DFT results

r²SCAN gives Rh on the Co site in delafossite CoPdO₂ (space group R3̄m) (1-in-7 replacement) a density of states within about 0.4 eV of the Fermi level of 0.183 states/eV per atom.

PBEsol gives CrAu4 (space group I4/m) (spins 120° spiral) a density of states within about 0.4 eV of the Fermi level of 0.481 states/eV per atom, a largest spin moment on one atom of 3.444 μB and an energy relative to the parallel start of -32.53 meV per Cr atom. In the lab, CrAu4 (Au4X structure, I4/m) shows an ordered moment of 3.2 μB (for Cr, literature magnetic measurement).

r²SCAN predicts that Co on the Rh site in hexagonal In₃PdRh₂Mg₃ (space group P6̄2m) (1-in-6 replacement) has a density of states within about 0.4 eV of the Fermi level of 0.435 states/eV per atom, a spin polarisation near the Fermi level of -3.76 %, a net spin moment of the cell of 1.252 μB and a largest spin moment on one atom of 1.456 μB.

r²SCAN predicts that α-ZrSi has a density of states within about 0.4 eV of the Fermi level of 0.291 states/eV per atom.

AM05 predicts that monoclinic Pt₈IrCo₃ (space group C2/m) has a density of states within about 0.4 eV of the Fermi level of 1.199 states/eV per atom, a spin polarisation near the Fermi level of -30.74 % and a largest spin moment on one atom of 1.965 μB.

HSE06 gives trigonal NbWSi₄C₆ (space group P3m1) a density of states within about 0.4 eV of the Fermi level of 0.235 states/eV per atom.

PBEsol gives orthorhombic CdPd₂Pt (space group Cmmm) a density of states within about 0.4 eV of the Fermi level of 0.832 states/eV per atom.

PBEsol gives monoclinic V₅S₈ (space group C2/m) a density of states within about 0.4 eV of the Fermi level of 0.675 states/eV per atom, a spin polarisation near the Fermi level of 18.26 % and a largest spin moment on one atom of 1.389 μB. Experimentally, it has an ordered moment of 1.5 μB (for V, neutron diffraction).

PBEsol predicts that Heusler Co₂FeGe has a density of states within about 0.4 eV of the Fermi level of 1.117 states/eV per atom and a largest spin moment on one atom of 2.758 μB.

BEEF-vdW gives monoclinic GeSi₆C₆Sn (space group Cm) a density of states within about 0.4 eV of the Fermi level of 0.076 states/eV per atom.

PBEsol predicts that tetragonal NiRh₂Al (space group P4/mmm) has a density of states within about 0.4 eV of the Fermi level of 1.006 states/eV per atom and a highest zone-centre vibration of the computed cell of 365.8 cm⁻¹.

HSE06 predicts that Ca on the Mg site (next to 1 Mg, 9 Ni, 3 Rh and 3 Y) in monoclinic Ni₇RhYMg₃ (space group Cm) (1-in-9 replacement) has a density of states within about 0.4 eV of the Fermi level of 0.617 states/eV per atom.

r²SCAN predicts that Sc2ZnIn (space group P4/mmm) has a density of states within about 0.4 eV of the Fermi level of 0.620 states/eV per atom.

LDA predicts that triclinic Al₅YAs₅Se (space group P1) has a density of states within about 0.4 eV of the Fermi level of 0.198 states/eV per atom.

PBEsol predicts that tetragonal Ga₇MgBa₂ (space group P4̄m2) has a density of states within about 0.4 eV of the Fermi level of 0.302 states/eV per atom.

rev-vdW-DF2 gives a neutral Co vacancy (site 1 of 2) in cubic CoMg (space group Fd3̄m) (24-site supercell) a density of states within about 0.4 eV of the Fermi level of 1.056 states/eV per atom, a spin polarisation near the Fermi level of -50.36 %, a net spin moment of the cell of 12.86 μB and a largest spin moment on one atom of 1.463 μB.

r2SCAN+D3(BJ)-ATM predicts that a neutral H interstitial in Ba2GaTe4 (space group P21/m) (28-atom cell) (remark: doubtful) has a density of states within about 0.4 eV of the Fermi level of 0.107 states/eV per atom.

r²SCAN gives CrRu2ZnGa (space group P4/mmm) (1 + 1 superlattice) a density of states within about 0.4 eV of the Fermi level of 0.546 states/eV per atom, a spin polarisation near the Fermi level of 48.97 % and a largest spin moment on one atom of 2.228 μB.

vdW-DF2 gives monoclinic Al₄Co₄WNbTi₂ (space group Cm) a density of states within about 0.4 eV of the Fermi level of 0.785 states/eV per atom.

r2SCAN-L gives hexagonal Mo₂P₃ (space group P6̄m2) a density of states within about 0.4 eV of the Fermi level of 0.218 states/eV per atom.

TM predicts that tetragonal Ga₄Zn₂Ir₈MgLi (space group I4/mmm) has a density of states within about 0.4 eV of the Fermi level of 0.442 states/eV per atom.

rMS-RPBEl gives cubic Ni₄Ca₃Si₄ (space group I4̄3m) a density of states within about 0.4 eV of the Fermi level of 0.511 states/eV per atom.

MS1 predicts that tetragonal Al₃Cr₈B (space group P422) (fixed W₈Al₃B cell) has a density of states within about 0.4 eV of the Fermi level of 0.705 states/eV per atom.

MVS predicts that Bi on the Mn site in orthorhombic Mn₂LaSiN (space group Cmcm) (1-in-12 replacement) (remark: not the ground state) has a density of states within about 0.4 eV of the Fermi level of 0.631 states/eV per atom, a spin polarisation near the Fermi level of 0.78 %, a net spin moment of the cell of 27.15 μB and a largest spin moment on one atom of 3.480 μB.

GAM gives tetragonal Sn₂AlNi₉ (space group I4/mmm) (I4/mmm site ordering, fraction of unlike pairs = 56%) a density of states within about 0.4 eV of the Fermi level of 1.015 states/eV per atom, a spin polarisation near the Fermi level of -16.14 % and a largest spin moment on one atom of 0.132 μB.

HSE06 gives monoclinic ZnPd₂Ca₂ (space group C2/m) a density of states within about 0.4 eV of the Fermi level of 0.335 states/eV per atom.

HSE06 predicts that Ag on the Au site in rhombohedral Sn₆AuCo (space group R3̄) (1-in-4 replacement) has a density of states within about 0.4 eV of the Fermi level of 0.354 states/eV per atom.

PBEsol predicts that CsUTiTe5 (space group Pmma) has a density of states within about 0.4 eV of the Fermi level of 0.913 states/eV per atom, a spin polarisation near the Fermi level of 60.15 % and a largest spin moment on one atom of 1.684 μB.

WC gives orthorhombic Cd₃Pd (space group Fmmm) a density of states within about 0.4 eV of the Fermi level of 0.296 states/eV per atom.

HSE06 gives orthorhombic Rh₃Co₂Ta₃ (space group Cmmm) a density of states within about 0.4 eV of the Fermi level of 0.452 states/eV per atom, a highest zone-centre vibration of the computed cell of 238.3 cm⁻¹ and an energy of mixing from Ta3Rh5 and Ta3Co5 in the Cmmm structure of 48.74 meV/atom.

LDA gives monoclinic Ga₂Ag₇Au₂ (space group C2/m) a density of states within about 0.4 eV of the Fermi level of 0.262 states/eV per atom.

r²SCAN gives the (100) surface of Y2Au2Pb (space group P42/mnm) (11.9 Å film) a density of states within about 0.4 eV of the Fermi level of 0.552 states/eV per atom.